Computed values

Crystal & Symmetry & System & Functional & Volume per atom [A^3/atom] & lab value \\
\hline
monoclinic AgO & - & - & r²SCAN & 14 & volume 13.25 Å³/atom (diffraction) \\
Cu2GeSb2 & I-42d & - & r²SCAN & 23 & - \\
K$_2$Pt(H$_2$O$_2$)(CN)$_4$ & C2/c & - & r²SCAN & 16 & - \\
NdRhCu & Imma & - & r²SCAN & 18 & - \\
In$_3$NAsSb & Cm & Cm-ordered, unlike-pair fraction 33% & SevenNet-0 (machine-learned potential) & 26 & - \\
NiPd14In & Amm2 & - & r²SCAN & 15 & - \\
TaCr2 & P63/mmc & - & r²SCAN & 14 & volume 14.11 Å³/atom (diffraction) \\
ordered Mg$_{0.25}$Hg$_{0.125}$Zn$_{0.625}$S & P3m1 & - & PBEsol & 21 & - \\
Ba$_2$AlSbAs & P2$_1$/m & - & r2SCAN+rVV10 & 35 & - \\
Sc2CHF & P3m1 & - & r²SCAN & 11 & - \\
Rb$_2$HgTe & Fm$\bar{3}$m & - & PET-OMat-S+D3(BJ) (machine-learned potential) & 39 & - \\
YThPaAs$_4$ & I2$_1$2$_1$2$_1$ & - & r2SCAN+rVV10 & 23 & - \\